Computed values

Within linear response in r²SCAN, monoclinic C2Mo5 in C2/c is found to have a λ of 0.88.

rock salt scandium monosulfide in Fm-3m was studied in linear response in PBEsol, where its λ equals 0.73. When it is measured, the electron–phonon coupling constant is 0.61 (rocksalt, ceramic, by McMillan's formula, specific heat with McMillan formula).